Calculated properties

As measured, BaPtSb (P-6m2) has a superconducting temperature of 1.64 K (by heat capacity, on single crystals).
Task: estimate the isotropic Eliashberg theory in r2SCAN result for barium platinum antimonide (BaPtSb) [P-6m2, #187].
Answer: superconducting temperature by isotropic Eliashberg theory in r2SCAN 1.9 K

Q: What does isotropic Eliashberg theory in r2SCAN give for cubic perovskite BaNbO3?
A: The superconducting temperature by isotropic Eliashberg theory in r2SCAN is 0.0 K.